Computed values

Compound; Space group; Case; Functional; Atomic volume [Å³ per atom]; experiment
Y4AlAt5; C2/m; -; r2SCAN+rVV10; 36; -
Nb16N17; I-4m2; -; DFT (r2SCAN); 11; -
LaLuCu2O5; Cm, No. 8; +2.4% strain applied along the [010] axis; DFT (r2SCAN); 13; -
CoB2SnO6; R-3, No. 148; -; DFT (r2SCAN); 10; -
Mg2ScPaN4; P2/m, No. 10; -; DFT (r2SCAN); 12; -
In3BP3Sb; Amm2, No. 38; -; DFT (r2SCAN); 24; -
Lu1.792In0.208O3; Ia-3, No. 206; configurationally random alloy; DFT (r2SCAN); 14; -
A15 Nb3Pt; -; -; HISS; 17; volume 16.96 Å³/atom (diffraction)
MnCu4In; F-43m; -; DFT (r2SCAN); 14; -
Hf2Si; I4/mcm, No. 140; +2.4% (001) biaxial strain; BEEF-vdW; 19; -
Sr4PtAu; P4/mmm; -; DFT (r2SCAN); 35; -
NdNiO2; P4/mmm, No. 123; -; DFT (r2SCAN); 13; volume 12.61 Å³/atom (diffraction)
BaAuGa2Ge; I4mm, No. 107; -; DFT (r2SCAN); 23; -
MoNb6Au; Amm2, No. 38; -; DFT (PBEsol); 17; -
TaWZr2C4; R-3m, No. 166; -; DFT (r2SCAN); 12; -
C11H16O6; P2_1, No. 4; -; r2SCAN+rVV10; 9; -
CaPd2SiAs; I4mm, No. 107; -; DFT (r2SCAN); 18; -
Sr5La6Ta4O24; C2/c, No. 15; -; DFT (r2SCAN); 14; -
Ba2SiSeS4; Cm, No. 8; -; DFT (r2SCAN); 28; -
NiAu4S3; C2/c, No. 15; -; DFT (r2SCAN); 21; -
Th2Co2Tl; Cmmm, No. 65; -; DFT (r2SCAN); 22; -
ZrAl2Si; I4/mmm, No. 139; -; hybrid DFT (HSE06); 17; -
Am5S6; C2/m; -; r2SCAN+rVV10; 26; -
Na2ZnTiO4; I-4, No. 82; -; DFT (r2SCAN); 14; -
Na2CaCu2Ge2Se6; C2, No. 5; -; r2SCAN+rVV10; 24; -
Sr4CoMn2O9; P1; -; r2SCAN+U; 13; Sr4CoMn2O9 (P321): volume 12.97 Å³/atom (diffraction)
BaMn2P2; I4/mmm, No. 139; -; revPBE+D3; 18; volume 21.29 Å³/atom (diffraction)
Mg2GaSi; Amm2, No. 38; -1.5% strain applied along the [100] axis; DFT (LDA); 18; -
Sc2PdZn; P4/mmm, No. 123; -; DFT (r2SCAN); 18; -
C8H18N8O4S2; P2_1/c, No. 14; -; r2SCAN+rVV10; 9; -
ordered Cd0.6Zn0.4Se0.6Te0.4; R3m, No. 160; P = 4 GPa; SOGGA; 21; -
Sc6WO12; R-3, No. 148; -; DFT (r2SCAN); 11; volume 11.66 Å³/atom (diffraction)